We ran HSE on monoclinic CsPCl6 (space group #15) and found that its computed least direct gap is 3.27 eV.
We ran HSE on monoclinic RbLaGeS4 (space group #4) and found that its computed least direct gap is 3.56 eV.
We ran HSE on monoclinic La2Mg9Sb8 (space group #5) and found that its computed least direct gap is 0.95 eV.
When tetragonal YOF is calculated with r2SCAN0, the computed least direct gap is 7.98 eV, the density is 5.20 g/cm³ and the energy above competing phases is 19 meV/atom. As measured, YOF (R-3m) has a band gap of 7.2 eV (powder). As measured, YOF (rhombohedral, R-3m) has a density of 5.23 g/cm³ (powder, X-ray density, X-ray diffraction).